Simulation summary

Compound & Symmetry & System & measured & Theory & Remark & Result \\
\hline
HfCrP & Pnma & - & - & r²SCAN & - & electronic DOS at the Fermi energy 0.25 per eV per atom \\
disodium hexachlorostannate (Na2SnCl6) & P21/c & - & - & r²SCAN+rVV10 & - & ΔEf -1.66 eV/atom \\
Ba2In3Al4Sn & P-4m2 & - & - & r²SCAN & - & Al 3p PDOS per atom integrated over occupied states 2.2; centre of gravity of the occupied Al 3p states with respect to the Fermi energy -3.21 eV; Sn 5s PDOS per atom integrated over occupied states 1.4; centre of gravity of the occupied Sn 5s states with respect to the Fermi energy -7.41 eV; Sn 5p PDOS per atom integrated over occupied states 2.8; centre of gravity of the occupied Sn 5p states with respect to the Fermi energy -3.26 eV \\
La3CoWO6S3 & P63/m & Co vacancy, in the growth that favours it most & - & r²SCAN with HSE06 band edges & - & formation energy with the Fermi level at midgap 0.56 eV \\
Mg3Ni4Ga2 & C2/m & - & - & r²SCAN & - & ρ × λ (worst axis) 19.4 ×10⁻¹⁶ Ω m² \\
CaV3O8 & C2/m & - & - & r²SCAN & - & electronic DOS in a window of about ±0.4 eV centered on the Fermi energy 0.140 states/eV per atom; degree of spin polarisation around EF 98.07 %; largest local magnetic moment (spin contribution) 0.901 μ_B \\
AuGaZrO4 & C2/c & - & - & r²SCAN+rVV10 & - & mean atomic volume 12.7 Å3/atom \\
CuGa2O2(PO4) & C2/m & - & - & HSE06 & - & calculated E_gap 3.16 eV \\
chalcopyrite cadmium tin diphosphide & I-42d & - & - & r²SCAN+rVV10 & - & mass-specific heat capacity at room temperature 0.310 kJ/(kg K) \\
Ag2TeS & Cmc21 & - & - & r²SCAN & - & lattice parameter a 4.546 Å; unit-cell parameter b 10.39 Å; lattice parameter c 8.437 Å \\
Cs2K3NpS6 & C2/m & - & - & r²SCAN+rVV10 & - & Vzz(Cs) 9.66 ×10²¹ V/m²; asymmetry parameter of the electric field gradient at Cs 0.07; Cs quadrupolar coupling magnitude 0.801 MHz; Cs NQR frequency ν_NQR (highest line) 0.172 MHz \\
BaFe2OS2 & Pmmn & - & - & r²SCAN & - & 1D u_rms(Ba) at 0 K 0.039 Å; 1D u_rms(Fe) at 0 K 0.048 Å; 1D u_rms(O) at 0 K 0.062 Å; 1D u_rms(S) at 0 K 0.052 Å \\
Bi2VAlO6 & P4/mmm & - & - & PBEsol & - & mean atomic volume 11.1 Å3/atom \\
Zn3Te2S & P3m1 & - & - & r²SCAN+rVV10 & - & ΔEf -0.61 eV/atom \\
Mg2Cr2O7 & - & film with its surfaces parallel to the (110) planes, ≈15-Å-thick layer with the outermost O substituted by S, indices in the ordered crystal's lattice basis & - & PBEsol+DMFT & - & largest lasting magnetic moment of any d shell in the paramagnetic regime 1.801 μ_B; maximum equal-time d-shell moment 2.254 μ_B \\
Cr3TeO8 & P63mc & - & - & HSE06 & - & calculated E_gap 1.39 eV \\
orthorhombic YF3(010)/cubic AlP(110) interface & - & - & - & r²SCAN+rVV10 & - & work of separation per unit area 0.77 J/m^2; minimum distance across the interface d_min 1.73 Å; interfacial dipole -1.07 eV \\
SmRhBi (1 0 1) & Pnma & - & - & r²SCAN+rVV10 & - & WF 4.35 eV \\
SrIr2GaSi & P4/nmm & Ir-193 Mossbauer data & - & r²SCAN & - & mean IS (vs. metallic Ir) 0.64 mm/s \\
Ti3Ru2Pd & P4/mmm & - & - & r²SCAN & - & ħω_p (intraband, unscreened) 4.08 eV; minimum Drude plasma frequency over polarization directions 4.01 eV; lowest plasmon energy 10.95 eV; opaque-surface solar absorptance α_sol 44 %; T_lum (film thickness 10 nm) 19 %; bandwidth of hyperbolic dispersion 0.00 eV \\
Na2In2GeS6 & Cc & - & band gap = 3.17 eV (powder, 298 K, UV-vis diffuse reflectance) & r²SCANh & - & calculated E_gap 3.47 eV \\
niobium(IV) oxide (NbO2) & P21/c & - & - & r²SCAN & - & elastic constant C11 355 GPa; elastic constant C12 195 GPa; elastic constant C13 170 GPa; elastic constant C22 308 GPa; elastic constant C23 166 GPa; elastic constant C33 351 GPa \\
PbEuI4 & C2/m & - & - & r²SCAN+rVV10 & - & magnitude of ms(Eu) with SOC 6.89 μ_B; total spin moment M_spin with spin–orbit coupling (SOC) 6.97 μB per formula unit \\
Mg6Te5Se & C2/m & - & - & vdW-DF2 & - & Hill shear modulus 27.18 GPa; VRH Young's modulus 66.74 GPa; ν_VRH 0.228; longitudinal sound velocity vl (polycrystalline) 4.211 km s⁻¹; transverse acoustic velocity vT in polycrystalline form 2.501 km s⁻¹ \\
Mg3Ni2 (2 0 1) & P4/mbm & - & - & RPBE & - & DFT-RPBE adsorption energy E_ads of H -0.60 eV \\
MnSiON & Pca21 & - & - & r²SCAN & - & ρ × λ (worst axis) 648 ×10⁻¹⁶ Ω m² \\
CdIn2GeN4 & Pmn21 & - & - & a search for surface states (r²SCAN+rVV10) & may differ on a face or cut of like energy & calculated band gap of the surface at the semilocal level 0.35 eV \\
CaMg4S5 & C2/m & - & - & r²SCAN & - & elastic constant C44 51.6 GPa; elastic constant C55 52.6 GPa; elastic constant C66 49.6 GPa; elastic constant C15 -0.5 GPa; elastic constant C25 0.2 GPa; elastic constant C35 -0.8 GPa \\
PbSn11S24 & R-3 & - & - & HSE06+D3 & - & calculated E_gap 1.70 eV \\
strontium aluminosilicate (SrAl2Si2O8) & C2/c & evaluated at temperature T = 300 K & - & r²SCAN & - & a-axis κph within one 100 nm crystallite 1.7 W/(m·K); κL ∥ b (within one 100 nm grain) 1.4 W/(m·K); c-axis κph within one 100 nm crystallite 1.5 W/(m·K) \\
Ti8Bi2Sb & C2/m & - & - & r²SCAN & - & density of states at the Fermi level with spin-orbit coupling 0.44 per eV per atom \\
TaW2MoB4 & Pmm2 & - & - & r²SCAN & - & electronic DOS at the Fermi energy 0.33 per eV per atom \\